formula & symmetry & case & functional & remark & result & experiment \\
\hline
CuBS2 & I-42d & N on S's site & r²SCAN with HSE06 band edges & further charges may be stable & trap level E$_t$ − E$_v$ (0/-) 0.39 eV; trap depth E$_c$ − E$_t$ (0/-) 2.37 eV & - \\
Na2CO3 & P21/m & - & HSE06+BSE & - & binding energy E$_{bind}$ of the lowest momentum-direct exciton 3.094 eV; real part of the complex refractive index at 589 nm with excitonic effects 1.606 & Na2CO3 (phase not stated): refractive index = 1.535 (single value) \\
BeSiAsP & No. 9 & Be$_{Si}$ center, in the growth environment that most promotes this defect & r²SCAN with HSE06 band edges & further charges may be stable & ΔE$_f$(q = 0) with the Fermi energy at the VBM 1.63 eV; ΔE$_f$(q = -1) with the Fermi energy at the VBM 1.89 eV; ΔE$_f$(q = -2) with the Fermi energy at the VBM 2.47 eV & - \\
La$_4$IrS$_3$ & No. 139 & - & r²SCAN+rVV10 & - & ε$_1$ at 633 nm 2.9; imaginary dielectric function ε$_2$(633 nm) 7.4 & - \\
Co$_4$RhAl$_5$ & No. 123 & - & MACE-MPA-0 (machine-learned potential) & - & bulk modulus B 192 GPa & - \\
C40 vanadium disilicide & - & biaxially strained by +2% in the (11$\bar{2}$0) plane & MACE-MPA-0 (machine-learned potential) & - & volume 13.0 Å³ per atom & unstrained VSi2 (P6422): volume = 12.82 Å³/atom (diffraction) \\
Li$_2$PtAg$_2$ & No. 166 & - & rev-vdW-DF2 & - & formation energy per atom -0.30 eV/atom & - \\
In$_6$GaN$_7$ & No. 146 & [1$\bar{1}$00] axis strained uniaxially by +1.2% & GGA-PBEsol & - & E(ε) − E(0) 0.972 meV atom⁻¹; uniaxial normal stress (compression negative) 1.853 GPa & - \\